Calculated properties

[r2SCAN meta-GGA] Ta5Rh (No. 65): bulk elastic modulus = 221 GPa
[r2SCAN meta-GGA] SrCuIn2Ge (No. 107): density of states within about 0.2 eV of the Fermi energy = 0.232 states/eV per atom
[r2SCAN meta-GGA] La3YZr4O14 (R-3m): effective hole mass parallel to the ab plane = 1.7 m₀, hole effective mass along [001] = 2.3 m₀
[SCAN] Au2CdGeS4 (No. 31) (remark: doubtful: it includes the strain energy of another functional's geometry): ΔEf = -0.30 eV per atom
[PET-MAD-S 1.6 (machine-learned potential)] Cs2HgF6 (No. 225): volume = 20.9 A^3/atom
[r2SCAN+rVV10] NiAs-type RhTe(10-11)/rhombohedral MgCN2(11-20) interface (remark: this method failed a lab check: work of separation): work of separation = 0.28 J/m^2
[r2SCAN meta-GGA] Mg5Ag2Ga (No. 55): L* value = 92, CIELAB red-green coordinate a* = 0.00, CIELAB yellow-blue coordinate b* = 0.00, chroma in the CIE L*a*b* colour space = 0.00
[r2SCAN meta-GGA] Ba2O(OH)2(0001) (No. 166): surface energy per unit area = 0.09 J/m^2
[r2SCAN+U] Y2MgMnO6(111) (No. 12), terminated by O over O and O, from the bulk band edges: valence band maximum below the vacuum level = 6.69 eV
[r2SCAN+rVV10] ReTe2 (No. 2): elastic stiffness constant C44 = 4.6 GPa, elastic stiffness constant C55 = 15.4 GPa, elastic stiffness constant C66 = 63.5 GPa, elastic stiffness constant C14 = -1.6 GPa, elastic stiffness constant C15 = 0.4 GPa, elastic stiffness constant C16 = -2.8 GPa
[DFT (PBEsol)] low-pressure Mg3BN3, -2% biaxial strain in the (0001) plane: volume = 12.0 A^3/atom [measured: unstrained Mg3BN3 (P63/mmc): volume = 12.46 Å³/atom (diffraction)]
[r2SCAN meta-GGA] YRh3Si2 (No. 191): L* value = 84, CIELAB red-green coordinate a* = -7, CIELAB yellow-blue coordinate b* = 21, chroma in the CIE L*a*b* colour space = 22
[r2SCAN meta-GGA] GdRuO4 (No. 2): electron effective mass mn* (density of states) = 1.9 m₀, conduction-band effective DOS at 300 K = 6.8e+19 cm⁻³, energy offset of the next same-spin conduction band = 0.13 eV, ΔE from CBM to opposite-spin CBM = 0.02 eV, mh* = 2.7 m₀, density of states effective mass of holes = 2.0 m₀
[r2SCAN+SOC] Sr2InAs2 (No. 9), neutral arsenic antisite on the indium site, 30-atom cell, from the pure elements (remark: doubtful: it includes the strain energy of another functional's geometry): formation enthalpy = 0.32 eV
[rVV10] orthorhombic Sb2S3, tungsten atom occupying an antimony lattice site (5-fold site), 1 in 16: energy of substitution = 1.51 eV
[r2SCAN+rVV10 with HSE06 band edges] 6H SiC(10-10) covered by fcc Pt(100) (remark: this method failed a lab check: a barrier's change between two metals on one substrate): barrier height ΦBn = 1.88 eV, barrier height ΦBp = 1.03 eV
[r2SCAN with HSE06 band edges] TiIr/c-BN(001) stack (remark: this method failed its lab check): barrier height ΦBn = 3.34 eV, barrier height ΦBp = 2.44 eV
[r2SCAN meta-GGA] Ba3UO6 (No. 14): E_hull = 0.0 meV per atom, cohesive energy = 6.15 eV per atom, crystal density = 6.68 g cm⁻³, formation energy E_f calculated with spin–orbit coupling (SOC) = -3.318 eV per atom [measured: Ba3UO6 (phase not stated): formation enthalpy = -3210.4 kJ/mol (298.15 K, solution calorimetry)]
[r2SCAN+rVV10] Np(PO4)F2 (Pmmn): unsigned on-site spin magnetic moment (Np, w/ SOC) = 1.60 μ_B, total spin magnetization with SOC = 1.88 μB per formula unit
[r2SCAN meta-GGA] Zr3Cu2Zn3 (No. 189): σ_abs/V for a small spherical nanoparticle in water at λ = 400–700 nm = 18 μm²/μm³, σ_abs/V for a small spherical nanoparticle in water at λ = 700–1350 nm = 4.4 μm²/μm³
[r2SCAN+rVV10] SrLa3Te4 (Cmmm), (010) surface, ending in SrLaTe2 over La2Te2: work function φ = 2.51 eV
[r2SCAN meta-GGA] Y2Ge2O7 (P-1): me* = 0.49 m₀
[r2SCAN meta-GGA] Zr5MoC2N4 (No. 187): crystal density = 7.277 g cm⁻³, average nearest-neighbour interatomic distance = 2.248 Å, a-axis lattice constant = 3.167 Å, unit cell dimension c = 16.61 Å, average distance from the Mo site to its 6 nearest neighbors = 2.197 Å
[r2SCAN+rVV10 shifted to the HSE06 gap] RbSnSbTe3 (No. 11): long-wavelength limit of the optical refractive index n∞ = 3.65, electronic dielectric constant = 13.3, n(589 nm) = 4.20, long-wavelength birefringence = 0.982, optical birefringence at 589 nm = 0.836, photon energy hν at the 1 per micron onset of direct absorption = 1.12 eV